Calculated properties

Within r2SCAN, BaYCu2Ga2 [P-3m1] (+2.4% uniaxial strain along [1-100]) is found to have an electronic DOS in a window of about ±0.2 eV centered on the Fermi energy of 0.608 states/eV per atom, a strain energy per atom of 2.799 meV per atom and a uniaxial stress (tension positive) of 1.634 GPa.

Ge2N2O [Cmc21] (+1% uniaxial strain along [010]) was studied in r2SCAN, where its atomic volume equals 13.9 Å^3/atom. When unstrained Ge2N2O (Cmc21) is measured, the volume is 13.68 Å³/atom (diffraction).

K3Na2InBr6 [C2/m] was studied in r2SCAN+rVV10 shifted to the HSE06 gap, where its refractive index in the long-wavelength limit equals 1.78, its high-frequency dielectric constant equals 3.15, its 589 nm refractive index equals 1.83, its static electronic birefringence equals 0.017, its Δn(589 nm) equals 0.015 and its constringence equals 20.

Holes in BaCaO2 [Pnma] was studied in HSE06 + spin-orbit coupling, where its S (900 K, doping 1e+18 cm⁻³) equals 746 uV/K, its S (900 K, doping 1e+19 cm⁻³) equals 547 uV/K, its S (900 K, doping 1e+20 cm⁻³) equals 351 uV/K and its S (900 K, doping 1e+21 cm⁻³) equals 166 uV/K.